Simulation summary

When CaNiSi2O6 (C2/c) is calculated with r²SCAN+U, Reuss's bound at 300 K, the Reuss bulk modulus at 300 K by r2SCAN+U is 113.4 GPa. In experiments on it, the bulk modulus is 124 GPa (single crystal, single-crystal X-ray P-V data to 7.76 GPa).